DFT-HSE06 gives orthorhombic HfNb₅ (Cmmm, No. 65) a compression modulus of 159 GPa.

DFT-r2SCAN gives LaCo3Cu2 (P6/mmm) a compression modulus of 115 GPa.

DFT-r2SCAN gives tetragonal Ti₄In₃Ga (P4/mmm, No. 123) a compression modulus of 103 GPa.

N12 predicts that tetragonal CdSc₂S₄ (P4̄2m, No. 111) has a compression modulus of 29 GPa.

r²SCAN+rVV10 gives monoclinic Ga₂TeSeS (Cc, No. 9) a compression modulus of 34 GPa.

DFT-r2SCAN predicts that hexagonal V₂IrC (P6₃/mmc, No. 194) has a compression modulus of 293 GPa.

DFT-r2SCAN predicts that SrZnO2 (Pnma) has a compression modulus of 104 GPa.

DFT-r2SCAN predicts that tetragonal Ca₂YZn₃ (P4/mmm, No. 123) has a compression modulus of 44 GPa.

DFT-r2SCAN predicts that tetragonal Ti₄MnFe (P4/mmm, No. 123) has a compression modulus of 129 GPa.

DFT-r2SCAN predicts that trigonal VMoP₂ (P3̄m1, No. 164) has a compression modulus of 204 GPa.

r²SCAN+rVV10 predicts that triclinic C₂₂H₂₇CoO₆Ti (P1, No. 1) has a compression modulus of 11 GPa.

DFT-r2SCAN gives rhombohedral Mn₃FeS₆ (R3̄, No. 148) a compression modulus of 55 GPa.

DFT-r2SCAN gives tetragonal HfZr₂AgN (P4/mmm, No. 123) a compression modulus of 159 GPa.

DFT-PBEsol predicts that orthorhombic Cd₂BeSeTe₂ (Imm2, No. 44) has a compression modulus of 50 GPa.

r²SCAN+U predicts that cubic Ca₃Mo₂Si₃O₁₂ (Ia3̄d, No. 230) has a compression modulus of 146 GPa.

DFT-PBEsol gives cubic Li₂CdSn (F4̄3m, No. 216) (in the Li₂MgSn lattice) a compression modulus of 41 GPa.

DFT-r2SCAN gives trigonal Zr₂N (P3̄m1, No. 164) a compression modulus of 159 GPa.

DFT-r2SCAN gives MnBe16Sn7Ge8As32 (P-4) a compression modulus of 72 GPa.

DFT-r2SCAN gives monoclinic MgCr₂Pd₈ (C2/m, No. 12) a compression modulus of 155 GPa.

r²SCAN+rVV10 predicts that tetragonal ZnSe₂ (P4̄2₁m, No. 113) has a compression modulus of 28 GPa.

r²SCAN+rVV10 predicts that triclinic C₁₁H₁₇NO₉Zn (P1, No. 1) has a compression modulus of 21 GPa.

r²SCAN+rVV10 gives monoclinic BaScBi₂ (C2/m, No. 12) a compression modulus of 38 GPa.

PET-OMAD-S (machine-learned potential) gives orthorhombic ScVO₄ (Cmcm, No. 63) a compression modulus of 84 GPa. In experiments on ScVO4 (zircon, I41/amd), the bulk modulus is 178 GPa (300 K, high-pressure powder XRD).

DFT-PBEsol predicts that monoclinic Cu₂CdSiS₂Se₂ (C2, No. 5) has a compression modulus of 77 GPa.